| Formula | Symmetry | System | Method | Remark | Result | measured |
|---|---|---|---|---|---|---|
| cubic rubidium silicofluoride | - | - | GGA-PBE | - | calculated density 3.22 g/cm3; decomposition energy ΔE_d (compound minus competing phases) -76 meV per atom; atomisation energy per atom 4.60 eV atom⁻¹ | density = 3.34 g/cm³ |
| L12 scandium trialuminide | - | external pressure of 2.5 GPa | DFT-LDA | - | lowest optical phonon frequency at Γ (imaginary shown as negative) 253.6 1/cm | - |
| CsRbAgSbCl6 | F-43m | As substituting for Sb, 1 in 4 | GGA-PBEsol | - | computed largest energy gap near the Fermi level 0.926 eV; computed energy gap between occupied and unoccupied states 0.926 eV | - |
| BaMgSiS₄ | Ama2 | - | r2SCAN+rVV10 | - | total magnetic moment per atom 0.00 Bohr magnetons per atom | - |
| Rb₂LiNbS₄ | Fddd | start: HSE06 | derived from G0W0 from HSE06 | - | G0W0 correction to the HSE06 band gap 1.13 eV | - |
| AgZnAsO₄ | I-4 | - | r²SCAN | - | E_form -1.22 eV atom⁻¹ | - |
| SbGaSe₂Te | R3m | atomically thin sheet, 3-layer | PBEsol+D3 | doubtful: it includes the strain energy of another functional's geometry | cleavage energy E_cl 0.53 J m-2 | - |
| Cr₆CSb₂N | Fm-3m | - | GGA-PBE | - | calculated density 7.75 g/cm3; decomposition energy ΔE_d (compound minus competing phases) 167 meV per atom; atomisation energy per atom 4.31 eV atom⁻¹; total DOS at the Fermi energy 1.07 per eV per atom | - |
| NaInBr₃ | R-3 | - | optB86b-vdW | - | total magnetic moment per atom 0.00 Bohr magnetons per atom | - |
| calcium manganese oxide | Pnma | - | GGA-PBE | - | computed direct gap E_g^dir 0.82 eV | band gap = 1.55 eV (onset of optical conductivity) |
| HfTeSe | P3m1 | - | r2SCAN+D4 | - | calculated density 7.44 g/cm3; decomposition energy ΔE_d (compound minus competing phases) 8 meV per atom | - |
| Mn(SO₄)F | C2/c | - | r²SCAN | - | largest atom-resolved magnetic moment 3.32 μB; μ_0M 0.00 T; energy change from FM to the most stable non-FM ordering -3 meV per magnetic atom | - |
| LiRhSi | Pnma | - | r²SCAN | - | calculated density 5.24 g/cm3; atomisation energy per atom 4.61 eV atom⁻¹; total DOS at the Fermi energy 0.25 per eV per atom | - |
| CaF2-type platinum dialuminide | - | - | r²SCAN | - | phonon-limited resistivity at room temperature along the most conductive direction (r2SCAN) 6.92 μΩ cm; ratio of the largest to the smallest principal resistivity calculated with r2SCAN 1; electrical resistivity due to phonon scattering at 77 K, calculated with Ziman's formula and the r2SCAN functional 1.00 μΩ cm; r2SCAN phonon-limited TCR at room temperature 0.38 % per K; τ_Drude (300 K, r2SCAN) 10.6 fs; intraband plasma energy at the r2SCAN level 8.17 eV | - |
| costibite cobalt sulfoantimonide | Pmn2₁ | - | GGA-PBE | - | total magnetic moment per atom 0.00 Bohr magnetons per atom | - |
| RaBaNH | R-3m | - | r²SCAN | - | electronic contribution to the dielectric constant from r2SCAN 6.34 | - |
| K2MoCl6 | Fm-3m | - | GGA-PBE | - | calculated density 2.53 g/cm3; decomposition energy ΔE_d (compound minus competing phases) -40 meV per atom; atomisation energy per atom 3.29 eV atom⁻¹; total DOS at the Fermi energy 0.80 per eV per atom | - |
| tantalum(III) nitride | P-62m | - | GGA-PBEsol | - | a-axis lattice constant 5.178 Å; cell parameter along the c axis 2.897 Å; calculated density 14.44 g/cm3; mean distance to the closest neighbouring atom 2.076 Å | a = 5.191, c = 2.906 Å (ε, hexagonal), density = 14.3 g/cm³ (ε, hexagonal) |
| LiBa2CuAs2 | P-6m2 | - | r²SCAN | - | E_form -1.02 eV atom⁻¹ | - |
| Sr2TiSnO6 | I4/m | - | PBE0 | - | computed smallest direct gap 5.272 eV | - |
| β-dizinc pyrophosphate | C2/m | - | HSE | - | computed direct gap E_g^dir 6.46 eV; calculated density 4.23 g/cm3 | Zn2P2O7 (α, C2/c): density = 4.1 g/cm³ (directly measured density) |
| Mn₃Ni₃SbAs₂ | P-62m | - | r²SCAN | - | calculated density 7.70 g/cm3; decomposition energy ΔE_d (compound minus competing phases) 88 meV per atom; atomisation energy per atom 3.86 eV atom⁻¹; total DOS at the Fermi energy 0.35 per eV per atom | - |
| SrAu2Si2 | I4/mmm | - | r²SCAN | - | clean-limit coherence length (r2SCAN) 1290 nm; r2SCAN London penetration depth λ_L in the clean limit 42 nm; λ⟨ω²⟩ (r2SCAN) 205 meV²; r2SCAN logarithmically averaged phonon energy ħω_log 12.2 meV | - |
| ScFe₄Si₂ | Pnnm | - | r²SCAN | - | largest atom-resolved magnetic moment 2.43 μB; μ_0M 0.00 T; absolute spin polarisation at the Fermi level 0.0 %; energy change from FM to the most stable non-FM ordering -7 meV per magnetic atom | - |